First-principles data

Crystal	Symmetry	System	Functional	Remark	Result	measured
B2 CuY	-	-	PET-OMAD-S (machine-learned potential)	-	volume 20 Å³ per atom	-
CdO2Sn	P4/nmm, No. 129	-	HSE06@PBE	-	calculated smallest direct gap 1.734 eV	-
SSeW	Cm, No. 8	isolated sheet, 2 layers	PBE+D3(BJ)	-	cleavage energy 0.6 J/m²	-
HgI4	P-4m2, No. 115	-	r2SCAN	-	volume 46 Å³ per atom	-
B2O11Si4	P-4m2, No. 115	-	PBE	-	density 1.27 g/cm³; energy above competing phases 31 meV/atom; cohesive energy 6.46 eV/atom	-
CaP2Zn2	P-3m1, No. 164	-3% uniaxial strain along [0001]	PBEsol	doubtful	static dielectric constant 18	-
rubidium tetrafluoroaluminate (RbAlF4)	P6_222, No. 180	-	PBE	-	volume 26 Å³ per atom	RbAlF4 (P4/mbm): volume = 13.75 Å³/atom (diffraction)
F7HfRbSr	Cmcm, No. 63	-	r2SCAN	-	density 4.50 g/cm³; energy above competing phases 19 meV/atom; cohesive energy 5.47 eV/atom	-